First-principles data

HfNbC2 [No. 166]
functional: r²SCAN
calculated band gap Eg: 0.00 eV

ordered Zn0.5Cd0.5Se [No. 8], at 1 GPa
functional: evGW@r2SCAN
calculated band gap Eg: 2.25 eV
measured: Zn0.5Cd0.5Se (alloy, F-43m) at ambient pressure: band gap 2.1 eV (experimental value quoted from Adachi's 2009 compilation)

MnCo [No. 123]
functional: rSCAN
remark: not the ground state
calculated band gap Eg: 0.00 eV

AgAuGa2Te4 [No. 82]
functional: HSE06
calculated band gap Eg: 0.75 eV

C18H24FeN14O6 [No. 148]
functional: HSE06
calculated band gap Eg: 3.14 eV

calcium stannate (CaSnO3) [No. 74]
functional: PBEsol
calculated band gap Eg: 2.25 eV
measured: CaSnO3 (orthorhombic perovskite): band gap 4.4 eV

Sr4TiGeO8 [No. 65], in the unit cell of Sr4SiGeO8
functional: PBEsol
calculated band gap Eg: 3.19 eV

La4Sn3 [No. 220]
functional: HSE06
calculated band gap Eg: 0.00 eV

ScCuSn [No. 186]
functional: HSE06
calculated band gap Eg: 0.00 eV

FeIrCuZn [No. 216]
functional: PBEsol
calculated band gap Eg: 0.00 eV

ordered GaP0.2As0.8 [No. 82]
functional: GW (G₀W₀@HSE06)
calculated band gap Eg: 1.98 eV
measured: GaP0.2As0.8 (alloy, F-43m): band gap 1.67 eV (polycrystal, 1e+17 carriers per cm³, 300 K, direct, electroreflectance)

RbInSiO4 [No. 159]
functional: HSE06
calculated band gap Eg: 4.66 eV

Sc2HfN [No. 71], -1.2% isotropic strain within the (001) plane
functional: HSE06
calculated band gap Eg: 0.00 eV

BaCa2Bi2O7 [No. 139]
functional: HSE06
calculated band gap Eg: 0.00 eV

Ba2CeNpS6 [No. 14]
functional: HSE06
calculated band gap Eg: 2.04 eV

InVCl2F [No. 123]
functional: HSE06
calculated band gap Eg: 2.25 eV

tin disulfide (SnS2) [No. 58]
functional: HSE06
calculated band gap Eg: 0.41 eV
measured: SnS2 (P-3m1): band gap 2.1 eV (n-type)

ordered In0.5Ga1.5Al2NSb3 [No. 8]
functional: HSE06
calculated band gap Eg: 0.26 eV

Zr2NiAu [No. 38]
functional: r²SCAN
calculated band gap Eg: 0.00 eV

In4Al3Sb7 [No. 160]
functional: HSE06
calculated band gap Eg: 0.88 eV

CdHg3ZnS5 [R3m]
functional: GW (G₀W₀@r2SCAN)
calculated band gap Eg: 0.73 eV

Sr3Pb3Cu3O8Cl [Pm]
functional: HSE06
calculated band gap Eg: 0.08 eV

Rb2LiRhF6 [No. 166]
functional: HSE06
calculated band gap Eg: 4.49 eV

C10H24AlN3 [No. 2]
functional: HSE06
calculated band gap Eg: 5.59 eV

ThSi2-type barium digermanide
functional: HSEsol
calculated band gap Eg: 0.00 eV
measured: BaGe2 (orthorhombic, Pnma): band gap 1.0 eV

PdCo3GeSi3 [R3]
functional: r²SCAN
calculated band gap Eg: 0.00 eV

Rb2SrZn2S4 [C2/m], on the lattice of Rb2CaZn2S4
functional: revM11
calculated band gap Eg: 8.31 eV

Co3GeSi5 [No. 64]
functional: r²SCAN
calculated band gap Eg: 0.00 eV

BaAl5 [No. 191], in the unit cell of BaGa5
functional: HSE06
calculated band gap Eg: 0.00 eV

Bi4MnS7 [C2/m]
functional: HSE06
calculated band gap Eg: 1.61 eV

Al4BiSb3 [I4mm]
functional: HSE06+D3(BJ)
calculated band gap Eg: 0.00 eV

ytterbium oxychloride (YbOCl) [No. 166]
functional: HSE06
calculated band gap Eg: 4.34 eV